Computed values

At the r2SCAN+rVV10 level, CeScSi in I4/mmm shows a largest atomic moment of 1.19 μB, a magnetisation of 0.33 T, a size of the spin polarisation at Fermi level of 84 % and a lead of parallel spins over the best other order of 66 meV per magnetic atom. When CeScSi (P-1) is measured, the ordered moment is 1.51 μB (for Ce, 1.5 K, neutron powder diffraction). At the r2SCAN level, Sr2BiIrO6 in R-3 shows a hole mass (in the ab plane) of 1.9 m_e and a hole mass (along c) of 7.2 m_e. At the r2SCAN level, MnZrTiSe4 in Cm shows an energy of formation of -1.3 eV per atom. At the r2SCAN level, SrTi2Sb2O in P4/mmm shows a calculated band gap of 0.0 eV.